{"compound": "CrSc2FeN4", "space_group": "C2", "method": "a study of an altermagnet's splitting in HSE06 (with r2SCAN+rVV10's k-mesh correction)", "remark": "from a coarse k-mesh", "HSE06-calculated average altermagnetic (AM) splitting of opposite-spin bands [eV]": 0.103}
{"compound": "rocksalt gallium telluride", "space_group": "Fm-3m", "method": "isotropic Eliashberg theory in PBEsol", "isotropic Eliashberg Tc [K]": 1.9}
{"compound": "L12 In3Sc", "method": "DFT-PBEsol", "atomic volume [Å³ per atom]": 22.1, "expt.": "volume = 22.18 Å³/atom (diffraction)"}
{"compound": "ordered Sc0.5Ga0.5N", "space_group": "R3m", "method": "DFT-PBE", "theoretical VBM–CBM gap [eV]": 2.02}